Calculated properties

bcc Fe | LDA | mean atomic volume: 10 Å³ per atom; vs lab value: volume 11.64 Å³/atom (10 K, diffraction)
BaCu5In in I-4m2 | r2SCAN | bulk modulus: 74 GPa
GdRhI in P3̄m1, #164 | r²SCAN+rVV10 | orbital-resolved DOS at EF for Gd 5d (eV⁻¹ per Gd atom): 0.027 | orbital-resolved DOS at EF for Gd 4f (eV⁻¹ per Gd atom): 0.007 | orbital-resolved DOS at EF for Rh 4d (eV⁻¹ per Rh atom): 0.27 | orbital-resolved DOS at EF for I 5p (eV⁻¹ per I atom): 0.009
β-Ga₂O₃ in C2/m, #12, Mg_{Ga}-Fe_{Ga} | r2SCAN | Eb ((Fe_{Ga}–Mg_{Ga})• from Fe_{Ga}• + Mg_{Ga}×, > 0 is attractive): 0.80 eV | Eb ((Fe_{Ga}–Mg_{Ga})× from Fe_{Ga}× + Mg_{Ga}×, > 0 is attractive): 0.83 eV | Eb ((Fe_{Ga}–Mg_{Ga})′ from Fe_{Ga}× + Mg_{Ga}′, > 0 is attractive): 0.05 eV
Ru(0001)–tetragonal zirconia-type ZrO₂(001) interface | r²SCAN+rVV10 (remark: this method failed a lab check: a work of adhesion's change between two substrates) | work of separation: 1.66 J m-2 | work of adhesion (lesser of the work of separation and twice the metal surface energy): 1.66 J m-2 | wetting angle: 119 degrees
MnAlSi in I4mm, #107 | r2SCAN | F_vib(50 K): 60 meV per atom | F_vib(100 K): 59 meV per atom | F_vib(200 K): 52 meV per atom | F_vib(298 K): 38 meV per atom | F_vib(600 K): -45 meV per atom | F_vib(1000 K): -211 meV per atom
P63/mmc AgCoO2(0001) on Pnnm OsSb2(010) | r²SCAN+rVV10 with HSE06 band edges | VBM of AgCoO₂ relative to OsSb₂: -0.562 eV | CBM of AgCoO₂ relative to OsSb₂: 1.35 eV
IrRh₈ in I4/mmm, #139, (001) surface plane, 7.6 Å thin film | r2SCAN | electron work function: 5.2 eV